According to GGA-PBEsol, Ta2V3Ni (R-3m) (remark: without LO-TO splitting) has a highest Γ-point phonon frequency of 369 cm^-1.

According to r²SCAN, Ca2P2O7·2H2O (P-1, triclinic) (remark: without LO-TO splitting) has a highest Γ-point phonon frequency of 3495 cm^-1.

According to PET-OMat-S (machine-learned potential), the zirconium iridium silicide ZrIr2Si (Cmcm, orthorhombic) (remark: without LO-TO splitting) has a highest Γ-point phonon frequency of 389 cm^-1.

According to PET-OMAD-S (machine-learned potential), AgCuHgSiSe4 (I-4, tetragonal) (remark: without LO-TO splitting) has a highest Γ-point phonon frequency of 395 cm^-1.

At the GFN1-xTB (tight binding) level, Al4NP2As (Pmm2, orthorhombic) (remark: without LO-TO splitting) shows a highest Γ-point phonon frequency of 461 cm^-1.

At the r²SCAN level, the titanium arsenide TiAs (P-6m2, hexagonal) (remark: without LO-TO splitting) shows a highest Γ-point phonon frequency of 257 cm^-1.

At the r²SCAN level, the Rh-Pd-Zn compound Rh2PdZn3 (P4/mmm, tetragonal) ((100) plane strained biaxially by -0.5%) (remark: without LO-TO splitting) shows a highest Γ-point phonon frequency of 228 cm^-1.

At the rev-vdW-DF2+U level, GeTiO3 (Pm-3m) (remark: without LO-TO splitting) shows a highest Γ-point phonon frequency of 622 cm^-1.

According to r²SCAN, BaSi2O5 (Pnma, orthorhombic) (remark: without LO-TO splitting) has a highest Γ-point phonon frequency of 1174 cm^-1.

According to PET-OMat-S+D3(BJ) (machine-learned potential), PtGe3S4Se2Te2 (P1) (remark: without LO-TO splitting) has a highest Γ-point phonon frequency of 313 cm^-1.

At the PET-OMat-S (machine-learned potential) level, Ti3MoB4 (R-3m) (remark: without LO-TO splitting) shows a highest Γ-point phonon frequency of 633 cm^-1.

At the GGA-PBEsol level, MgZn4Se5 (I-4m2) (-1.5% biaxial strain in the (001) plane) (remark: without LO-TO splitting) shows a highest Γ-point phonon frequency of 342 cm^-1.

At the rVV10 level, BS (Fmm2, orthorhombic) (remark: without LO-TO splitting) shows a highest Γ-point phonon frequency of 982 cm^-1. Experiment gives BS (rhombohedral layered r-BS, R-3m) a highest zone-centre phonon of 1041 cm⁻¹ (powder, Raman scattering).

According to GGA-PBEsol, the Hf-Ti-Pt-W compound HfTiPt2W2 (Imm2, orthorhombic) (remark: without LO-TO splitting) has a highest Γ-point phonon frequency of 261 cm^-1.

At the r²SCAN level, Mo2S3 (P21/m) (remark: has imaginary modes; without LO-TO splitting) shows a highest Γ-point phonon frequency of 469 cm^-1.

According to PET-OMat-S (machine-learned potential), MnPdNi5 (Imm2) (remark: without LO-TO splitting) has a highest Γ-point phonon frequency of 269 cm^-1.